First-principles data

Q: What does PET-OMAD-S (machine-learned potential) give for rock salt barium monotelluride in #225?
A: The atomic volume is 42 Å³ per atom.
As measured, it has a volume of 42.62 Å³/atom (diffraction).

Task: estimate the anisotropic Eliashberg theory in PBEsol result for La2Cu2In in P4/mbm.
Answer: anisotropic Eliashberg T_c 1.5 K

Q: What does r²SCAN+D4 give for N2S4O2 in P-1?
A: The magnetic moment per atom is 0.0 μB/atom.

Task: estimate the PBE+D3 result for BaMg2Sb2 in #164 ((0001)-plane biaxial strain: +1.6%).
Answer: atomic volume 33 Å³ per atom
Experiment gives unstrained BaMg2Sb2 (P-3m1) a volume of 31.92 Å³/atom (diffraction).

Q: What does r2SCAN meta-GGA give for KCu2AuF8 in C2/m?
A: The density is 5.22 g/cm^3, the E_hull (compound itself excluded from the hull) is 53 meV atom⁻¹ and the cohesive energy per atom is 3.44 eV atom⁻¹.

Q: What does r²SCAN+rVV10 give for In(OH)2F·H2O in #7?
A: The density is 4.09 g/cm^3, the E_hull (compound itself excluded from the hull) is -5 meV atom⁻¹ and the cohesive energy per atom is 3.90 eV atom⁻¹.

Task: estimate the r²SCAN with independent particles and HSE06's gap, at 589 nm result for CsTaCl6 (caesium hexachlorotantalate) in #15 (gap: HSE06, wavelength: 589, thickness: 500).
Answer: refractive index at 589 nm (for photon energies below the direct gap) 1.99 and refractive-index anisotropy Δn at 589 nm (when below the direct energy gap) 0.016

Q: What does PET-MAD-S 1.6+D3(BJ) (machine-learned potential) give for wurtzite boron monophosphide?
A: The atomic volume is 12 Å³ per atom.
When BP (F-43m) is measured, the volume is 11.68 Å³/atom (diffraction).